| Compound | Space group | System | Functional | Remark | Result | observed |
|---|---|---|---|---|---|---|
| Zr4Ta2C5 | C2/m | germanium substitutional on carbon (site 2 of 3), 1 out of 15 | r²SCAN | - | density of electronic states g(E) within roughly 0.4 eV on either side of the Fermi level 0.289 states/eV per atom | - |
| Ge5Te4S | Imm2 | - | r2SCAN + SOC | The undoped crystal's own electrons and holes change the coefficient by 10 μV/K or more up to 10¹⁹ per cm³ at 600 K and up to 10¹⁹ at 900 K, and the second set's often at heavier doping and lower temperature too. Those values hang on the gap, and on giving electrons and holes the same relaxation time. r2SCAN usually makes a gap too narrow. HSE06 gives these bands a gap of 0.47 eV | intrinsic Seebeck coefficient along the c axis at room temperature 263 μV/K; intrinsic Seebeck coefficient along the c axis at 600 K 119 μV/K; intrinsic Seebeck coefficient along the c axis at 900 K 41 μV/K | - |
| Rh3CuB2 | Ibam | - | r²SCAN | - | PDOS(E_F) of rhodium 4d orbitals per eV per atom of Rh 0.63; PDOS(E_F) of copper 3d orbitals per eV per atom of Cu 0.16; PDOS(E_F) of boron 2p orbitals per eV per atom of B 0.12 | - |
| C6H9N2O5P | Cc | - | r2SCAN+rVV10 | - | principal EFG component V_zz at the P site -3.07 ×10²¹ V/m²; P quadrupolar asymmetry parameter η_Q 0.86 | - |
| P-3m1 BaMg2P2(10-11) on F-43m ZnTe(100) | - | - | r2SCAN+rVV10 | - | work of separation (WoS) 0.846 J/m^2; shortest nearest-neighbour distance across the interface 2.36 Å; dipole potential step across the interface -1.44 eV | - |
| Ca3MgPt8 | R3m | - | r²SCAN | - | principal EFG component V_zz at the Mg site -0.09 ×10²¹ V/m²; Mg quadrupolar asymmetry parameter η_Q 0.00; absolute value of the nuclear quadrupole coupling constant of magnesium 0.454 MHz; max. NQR freq. (Mg) 0.136 MHz | - |
| Ba2GdCl7 | P21/c | at 300 K | r2SCAN+rVV10 | - | single-grain lattice thermal conductivity κ_l (a axis, 100 nm grain) 0.60 W/m-K; phonon thermal conductivity in the b direction inside one 100 nm grain 0.56 W/m-K; intragrain lattice thermal conductivity along c for a grain size of 100 nm 0.63 W/m-K | - |
| HgCd7Te8 | F-43m | - | r²SCAN | - | Frohlich parameter (hole) 0.76; electron Fröhlich coupling constant 0.29 | - |
| SmCoGa5 | P4/mmm | - | r²SCAN | - | first-neighbor distance r(Co–Ga) 2.46 Å; first-neighbor distance r(Sm–Ga) 2.98 Å | - |
| CaHfRh | P4/nmm | - | r²SCAN | - | L* 74; CIE a* 10; color parameter b* 8; CIELAB chroma C* 13 | - |
| KEu2Cd2Sb3 | Pnma | - | r2SCAN+rVV10 | - | principal EFG component V_zz at the K site 2.17 ×10²¹ V/m²; K quadrupolar asymmetry parameter η_Q 0.67; absolute value of the nuclear quadrupole coupling constant of potassium 3.17 MHz; max. NQR freq. (K) 1.70 MHz | - |
| AgCu2VSe4 | P-42m | - | GGA-PBEsol | doubtful | static ε_r 9 | - |
| Ta2Co | I4/mcm | +2% (110) biaxial strain, out-of-plane dimension fixed | HSE | - | E(ε) − E(0) 18.34 meV/atom; average of the two in-plane principal stresses (tension taken as positive) 9.129 GPa | - |
| ZnV2O4 | I41/amd | biaxially strained by +1% in the (100) plane | GGA-PBEsol | - | c 8.478 Å; theoretical density 5.294 g/cm^3; mean nearest-neighbor separation 1.961 Å; distance from vanadium to the closest atom in its first coordination shell 1.996 Å; maximum distance from V to its first-shell neighbors 2.029 Å; (100) out-of-plane strain -0.938 % | unstrained ZnV2O4 (Fd-3m): density = 5100 kg/m³; unstrained ZnV2O4 (I41/amd): a = 5.953, c = 8.374 Å (1.8 K, neutron powder diffraction) |
| Ca5Ga2Al3Sn | P-6m2 | - | r²SCAN | - | bulk modulus 48 GPa | - |
| Zr6WRe2 | Cmcm | - | revTPSS | - | computed band gap 0.0 eV | - |
| K2NaIrH6 | Fm-3m | 193Ir Mössbauer spectroscopy | r²SCAN | - | δ(Ir) relative to metallic Ir -0.01 mm/s; iridium quadrupole splitting Δ 0.00 mm/s | - |
| Hf2RuGa3 | P63/mmc | - | r²SCAN | - | d(log moment)/d(log volume) 1.00; hydrostatic bulk modulus 159 GPa | - |
| Ti2S | Pnma | - | r²SCAN | - | principal EFG component V_zz at the S site 2.87 ×10²¹ V/m²; S quadrupolar asymmetry parameter η_Q 0.46; absolute value of the nuclear quadrupole coupling constant of sulfur 4.81 MHz; max. NQR freq. (S) 2.49 MHz | - |
| MgTiN2 | Pnma | - | r²SCAN | - | B/G ratio 2.02; longitudinal wave velocity 8.91 km s⁻¹; S-wave velocity V_S 4.86 km s⁻¹; average elastic wave velocity v_m 5.42 km s⁻¹; Debye temp. 717 K; κ_L,min 2.0 W/m-K | - |
| AgAlGeS4 | I-4 | neutral Al vacancy, 35-atom cell, from the pure elements | LDA | - | E_f 5.7 eV | - |
| Ir2CoPdSi2 | P3m1 | biaxially strained by -3% in the (0001) plane | r²SCAN | - | magnetization M 0.2 μB per atom | - |
| IrZn4 | I4/m | - | r²SCAN | - | real permittivity ε′ at 633 nm 1.4; absorptive part ε_2 of the complex permittivity for 633 nm light 22 | - |
| C8H14INO2Si | P21 | - | r2SCAN+rVV10 | - | C46 -0.1 GPa | - |
| Mn4GaAl (010) | P-1 | terminated by half a plane of Al over Mn | r²SCAN | - | atom-projected moment m of the Mn atoms closest to the surface 4.10 μB | - |
| Sr2CaCu2O4Cl2 | I4/mmm | - | r²SCAN | - | T_N 229 K; T_ord (mean field) 398 K; Curie-Weiss temperature θ_CW -314 K; total magnon bandwidth W_mag 519 meV; spin-wave velocity v_sw (maximum) 150 km s⁻¹ | - |
| CaLaCuSSe2 | Cmcm | - | HSE | - | computed width of the largest electronic gap close to E_F 1.937 eV; computed HOMO-LUMO gap 1.937 eV | - |
| Fe2CoB2 | P4/mbm | - | r²SCAN | - | reflectance at a wavelength of 450 nm 51 %; reflectance at a wavelength of 550 nm 51 %; reflectance at a wavelength of 633 nm 53 %; reflectance at a wavelength of 650 nm 53 % | - |
| CrIr5 (110) | Amm2 | 3.4 Å thick | GGA-PBEsol | - | E_surf 3.3 J/m^2 | - |
| TiTaB2N | P3m1 | (01-12) surface | GGA-PBEsol | - | E_surf 3.0 J/m^2 | - |
| La2Au4Ga3Sn | P-4m2 | - | r²SCAN | - | g(E_F) 0.46 per eV per atom | - |
| AgCu4Al3 (11-20) | P3m1 | 4.1 Å thick | HISS | - | computed band gap 0.0 eV | - |